Compound & Space group & Case & expt. & Theory & Remark & Result \\
\hline
LiPbCeBr6 & P-31c & - & - & r2SCAN+U & - & volume 33.2 Å³ per atom \\
alpha-Ga2O3 & R-3c & -1.2% biaxial strain in the (10-10) plane & unstrained Ga2O3 (C2/m): volume 10.44 Å³/atom (273 K, diffraction) & BLYP & - & volume 10.4 Å³ per atom \\
SrAg$_{10}$Zn$_{2}$ & Fmmm & - & - & DFT (r2SCAN) & - & mean Bader charge (Sr) 1.43 e; mean Bader charge (Ag) -0.18 e; mean Bader charge (Zn) 0.18 e \\
Ti2Sn & P63/mmc & +1.5% biaxial strain in the (0001) plane & - & HSE12 & without LO-TO splitting & top optical phonon 304 cm⁻¹ \\
MnFePtNi$_{5}$ & Amm2 & - & - & optB88-vdW+SOC & - & net moment 1.19 μB per atom \\
Th$_{2}$Si & I4/mcm & - & - & DFT (r2SCAN) & - & bulk modulus 82 GPa \\
MoPt$_{5}$Cu$_{4}$ & P4/mmm & - & - & hybrid DFT (HSE06) & - & calculated band gap 0.00 eV \\
V$_{6}$WMo$_{2}$ & Fmmm & - & - & DFT (r2SCAN) & - & permittivity at 633 nm (ε1) -1.1; permittivity at 633 nm (ε2) 26 \\
B8 BaO & - & - & - & DFT (r2SCAN) & - & volume 20.5 Å³ per atom \\
Ta$_{5}$C$_{3}$ & Pbca & - & - & DFT (r2SCAN) & - & volume 13.2 Å³ per atom \\
YbRu4B4 & I41/acd & - & - & DFT (r2SCAN) & - & net moment 0.00 μB per atom \\
FeV$_{3}$S$_{6}$ & P6$_{3}$22 & - & - & DFT (r2SCAN) & - & volume 16.2 Å³ per atom \\
La$_{2}$Ge$_{2}$Bi & Cmmm & - & - & r2SCAN+rVV10 & - & interband ε2 (3 eV) 16; interband ε2 (5 eV) 8.3 \\
ZrGeSeS$_{3}$ & Cmc2$_{1}$ & - & - & r2SCAN+rVV10 & - & mean Bader charge (Zr) 1.99 e; mean Bader charge (Ge) 0.73 e; mean Bader charge (Se) -0.86 e; mean Bader charge (S) -0.62 e \\
Ti$_{5}$Pt$_{5}$Ge$_{2}$Si$_{3}$ & Imm2 & vanadium at the Ti position (site 1 of 3), 1 in 10 & - & DFT (r2SCAN) & - & lattice constant a 4.160 Å; lattice constant b 20.80 Å; lattice constant c 5.914 Å; mean distance from the doped site to its 4 nearest neighbours 2.518 Å; change in volume per atom -0.269 % \\
Ca2Pd4Al3 & Cmce & - & - & DFT (r2SCAN) & - & permittivity at 633 nm (ε1) -8.9; permittivity at 633 nm (ε2) 12 \\
Na$_{2}$LiP$_{3}$O$_{9}$·4H$_{2}$O & P$\bar{1}$ & - & - & DFT (r2SCAN) & - & elastic constant (C44) 12.3 GPa; elastic constant (C55) 17.1 GPa; elastic constant (C66) 16.2 GPa; elastic constant (C14) -2.2 GPa; elastic constant (C15) 3.7 GPa; elastic constant (C16) 0.2 GPa \\
ferroselite (FeSe$_{2}$) & - & O$_\text{Se}$, in the growth that favours it most & - & r2SCAN with HSE06 band edges & further charges may be stable & formation energy with Fermi level in mid gap 2.99 eV \\
LaGaOS$_{2}$ & Pbcm & at 300 K & - & DFT (r2SCAN) & - & cubic forces at classical thermal displacements percent of harmonic 16; four phonon percent of heat carrying phonons scattering 7; tunnelling percent of conductivity 9 \\
LaYO$_{3}$(100)/PbZrO$_{3}$(100) interface & - & - & - & r2SCAN+rVV10 & - & work of separation 0.97 J/m²; shortest distance across 2.11 Å; interface dipole -0.75 eV \\
Pd$_{3}$Cu & P6$_{3}$/mmc & (0001) slab, 4.4 Å film & - & PBEsol+SOC & doubtful & density of states within about 0.2 eV of the Fermi level 1.424 states/eV per atom \\
Tl3BSe3 & P21/m & - & - & r2SCAN+rVV10 & - & vibrational free energy (50 K) 25 meV/atom; vibrational free energy (100 K) 14 meV/atom; vibrational free energy (200 K) -21 meV/atom; vibrational free energy (298 K) -68 meV/atom; vibrational free energy (600 K) -251 meV/atom; vibrational free energy (1000 K) -553 meV/atom \\
Pt$_{5}$Ni$_{3}$Ge$_{7}$Si & Pm & Al$_\text{Ge}$ (site 7 of 7), 1 in 21 & - & PET-MAD-S 1.6 (machine-learned potential) & - & substitution energy -0.85 eV \\
PdB2O4 & I-42d & B vacancy, site 8d at 1.0 0.25 0.12, in the growth that favours it most & - & r2SCAN with HSE06 band edges & - & formation energy with Fermi level at valence band top (charge -3) 11.52 eV \\